Computed values

Calculations on V2Al3 (P-1) with DFT (r2SCAN) yield an average volume per atom of 14.3 Å³ per atom. Calculations on CdZn3S4 (P3m1) with Stillinger-Weber (force field) yield an average volume per atom of 21.0 Å³ per atom. With DFT-PBEsol, we obtain for monoclinic Ca3Sn2PbTe6 (C2/m) an average volume per atom of 31.7 Å³ per atom. With DFT-PBEsol, we obtain for LaAu2InO4 (C2/m) an average volume per atom of 16.9 Å³ per atom. With DFT (r2SCAN), we obtain for tetragonal Ag2AuAl (P4/mmm) an average volume per atom of 16.8 Å³ per atom. Calculations on Ga7BN8 (Cm) with DFT (r2SCAN) yield an average volume per atom of 10.6 Å³ per atom. With DFT (r2SCAN), we obtain for Ce3Ta2N6 (I4/mmm) an average volume per atom of 14.6 Å³ per atom. When SiO2 (P3221) is measured, the volume is 12.57 Å³/atom (diffraction). With DFT (LDA), we obtain for orthorhombic SiO2 (Ibam) an average volume per atom of 12.5 Å³ per atom.